[PBEsol] AlBPSb (P3m1, trigonal): volume = 19.3 Å3/atom
[r2SCAN+rVV10] CrCuTe4 (P2/m, monoclinic): volume = 26.1 Å3/atom
[r2SCAN50] ordered In0.5Ga0.5As0.75Sb0.25 (P3m1, trigonal), -0.8% uniaxial strain along [1-100]: volume = 25.9 Å3/atom
[r2SCAN+rVV10] RbLiNpS3 (Cmcm, orthorhombic): volume = 25.0 Å3/atom
[r²SCAN] LuOs2Al10 (Cmcm, orthorhombic): volume = 16.0 Å3/atom [experiment: volume 16.17 Å³/atom (293 K, diffraction)]
[PET-OMat-S (machine-learned potential)] GeS2 (I-42d, tetragonal), +1.5% uniaxial strain along [001]: volume = 25.5 Å3/atom [experiment: unstrained GeS2 (I-42d): volume 22.88 Å³/atom (diffraction)]
[PBEsol] ordered ZnSe0.2Te0.8 (Cm, monoclinic), +3% uniaxial strain along [001]: volume = 27.2 Å3/atom
[PET-OMat-S (machine-learned potential)] NbAu4 (I4/m, tetragonal), -1.6% uniaxial strain along [001]: volume = 17.8 Å3/atom
[r²SCAN] Rb4KF6 (R-3c, rhombohedral): volume = 21.0 Å3/atom
[r²SCAN] Pd (R-3m, rhombohedral): volume = 15.0 Å3/atom [experiment: Pd (Fm-3m): volume 14.71 Å³/atom (diffraction)]
[SCAN+rVV10] AgAlS2 (R-3m, rhombohedral): volume = 19.2 Å3/atom [experiment: AgAlS2 (P3m1): volume 18.14 Å³/atom (diffraction)]
[r2SCAN+rVV10] CuRuO5 (P2_12_12, orthorhombic): volume = 11.0 Å3/atom
[PBEsol] Sc5Te2 (Cmcm, orthorhombic): volume = 22.2 Å3/atom
[r²SCAN] Li3Nb3Mo4B20 (Imm2, orthorhombic): volume = 8.6 Å3/atom
[r²SCAN] NbMo2 (P4/mmm, tetragonal): volume = 16.3 Å3/atom
[PBEsol] CoPt6In (P4/mmm, tetragonal), -1% biaxial strain in the (001) plane (remark: not the ground state): volume = 14.9 Å3/atom